compound  space group  case  functional  result  measured
chalcopyrite LiInSe2  No. 122  -  evGW0 from r²SCAN  least direct gap by evGW0 3.26 eV  LiInSe2 (Pna21): band gap = 2.8 eV (295 K, optical absorption)
MoVB4  No. 71  -  r²SCAN+SOC  volume 8 Å³ per atom  -
rhombohedral Al4C3  -  -  r²SCAN shifted to the HSE06 gap  theoretical onset above band gap 1.54 eV; onset of direct absorption at 10 per μm 4.29 eV; direct absorption at 589 nm 0.00 per μm; efficiency of an ideal solar cell 0.5 μm thick by direct absorption 1.1 %  -
Fe4Te3Se  No. 1  -  r²SCAN+rVV10  mean Bader charge (Fe) 0.56 e; mean Bader charge (Te) -0.49 e; mean Bader charge (Se) -0.78 e  -
CaNb2O6(100)/Ba3SiO5(110) heterostructure  -  -  r²SCAN+rVV10 with HSE06 band edges  valence offset (film less substrate) -0.99 eV; conduction offset (film less substrate) -0.65 eV  -
Ca3UNp2N6  No. 12  -  r²SCAN  sizes of spin moments (with spin-orbit coupling, U) 1.02 μB; sizes of spin moments (with spin-orbit coupling, Np) 2.72 μB; net spin moment (with spin-orbit coupling) 7.64 μB per formula unit  -
TlMgCrF6  No. 46  -  r²SCAN+U  distance to the next valence band of its spin 0.09 eV  -
Y4In5Ga2  No. 10  -  r²SCAN  shear modulus 26.8 GPa; Young's modulus 70.1 GPa; Poisson ratio 0.31; density 6.51 g/cm³; hydrostatic bulk modulus 56.9 GPa; universal anisotropy index 6.0  -
(101)-oriented GaBr2 surface  No. 52  Ga-terminated, with Br beneath  r²SCAN+rVV10  outer atoms move out from slab middle (Ga) -0.22 Å  -
CuMoF6  No. 2  -  GW (G0W0@r²SCAN)  distance between the two spins' valence tops 1.30 eV; distance between the two spins' conduction bottoms 0.96 eV; quasiparticle weight at valence top 0.56; quasiparticle weight at conduction bottom 0.54  -
SrPS4  No. 2  hole-type charge carriers  HSE06 + SOC  Seebeck coefficient at 900 K (doping 1e+18 per cm³) 660 μV/K; Seebeck coefficient at 900 K (doping 1e+19 per cm³) 463 μV/K; Seebeck coefficient at 900 K (doping 1e+20 per cm³) 271 μV/K; Seebeck coefficient at 900 K (doping 1e+21 per cm³) 111 μV/K  -
Sr4Ag2Zn  No. 166  -  r²SCAN  states at the Fermi level per eV per atom of its element (Sr 4d) 0.92; states at the Fermi level per eV per atom of its element (Ag 4d) 0.032; states at the Fermi level per eV per atom of its element (Zn 3d) 0.006  -